First-principles data

CoMnN$_3$V [Cc]; r2SCAN meta-GGA; density: 5.12 g/cm³; cohesive energy: 5.08 eV/atom; states at Fermi level: 0.176 per eV per atom
B$_8$Co$_2$LiLu [Amm2]; r2SCAN meta-GGA; energy above competing phases: 57 meV/atom; states at Fermi level: 0.16 per eV per atom
ordered Ga$_{0.5}$Al$_{0.5}$Te [I4cm]; r2SCAN+D4; computed band gap: 0.4 eV
Cr$_3$MnO$_8$Zn$_2$ [P2/c]; r2SCANh; volume: 10 Å³ per atom
LiGaCl4 [I-4]; r2SCAN meta-GGA; net magnetic moment: 0.0 μB per atom
wurtzite zinc(II) oxide; DFT (PBEsol) (remark: without LO-TO splitting); highest zone-center phonon frequency: 535 cm⁻¹ [observed: highest zone-centre phonon = 552 cm⁻¹ (the silent B1 mode, at 10 K, by inelastic neutron scattering, on a single crystal)]
CsMgNpSSe$_2$ [Cmcm]; r2SCAN meta-GGA; largest atomic moment: 3.71 μB; magnetisation: 0.24 T
wurtzite zinc(II) sulfide, (0001) in-plane biaxial strain of +1.6%; Stillinger-Weber (force field); energy relative to the unstrained cell: 2.892 meV/atom; mean in-plane stress, positive in tension: 1.468 GPa
Al2GaN3 [I4/mmm]; DFT (PBEsol); elastic constant C33: 415.6 GPa; elastic constant C44: 271.3 GPa; Poisson's ratio (Hill average): 0.190; longitudinal speed of sound in a polycrystal: 9.912 km/s; transverse speed of sound in a polycrystal: 6.135 km/s; elastic Debye temperature: 980.6 K
CuKSe$_3$Ti [Cmcm]; DFT (PBE); density: 4.58 g/cm³; energy above competing phases: -16 meV/atom; cohesive energy: 3.89 eV/atom; states at Fermi level: 0.17 per eV per atom
YTe5 [P4/nmm]; r2SCAN+rVV10; computed band gap: 0.0 eV
AgInSe2 [Pna21]; HSE06 hybrid DFT; computed band gap: 1.1 eV [observed: AgInSe2 (I-42d): band gap = 1.2 eV]
PbSeSnTe [R3m], -3.6% (0001) biaxial strain, out-of-plane dimension fixed; DFT-LDA; lowest optical phonon at the zone centre (negative if imaginary): 54.16 cm⁻¹
NbRu$_3$Ti$_2$ [P4/mmm]; PET-OMAD-S (machine-learned potential); volume: 15 Å³ per atom
IrCuAl2 [P4/mmm]; DFT (PBE); lowest optical phonon at the zone centre (negative if imaginary): 51.78 cm⁻¹
KTlPbO2 [C2/m]; r2SCAN+rVV10; density: 7.77 g/cm³; cohesive energy: 3.62 eV/atom
Ag$_2$Y [P6/mmm]; r2SCAN meta-GGA; bulk modulus: 72 GPa
ordered Sn$_{0.25}$Ge$_{0.75}$S$_{0.375}$Se$_{0.625}$, two-dimensional (2D) nanosheet; DFT (PBEsol); mean electron effective mass: 0.24 electron masses
CuAu-ordered GaAlAs2 [P-4m2], +2.4% biaxial strain in the (110) plane; DFT (PBEsol) (remark: without LO-TO splitting); highest zone-center phonon frequency: 359 cm⁻¹
marcasite-type manganese diantimonide; r2SCAN meta-GGA; volume: 24 Å³ per atom
Ni3PaS4 [Pm-3n]; r2SCAN meta-GGA; net magnetic moment: 0.0 μB per atom
brizziite (sodium antimonate); HSE06@PBE; computed band gap: 4.5 eV [observed: band gap = 3.6 eV (ilmenite)]
LiV5O8 [R-3m]; r2SCAN meta-GGA; formation energy: -2.6 eV per atom
BePtTh [P2$_1$3]; r2SCAN meta-GGA; volume: 20 Å³ per atom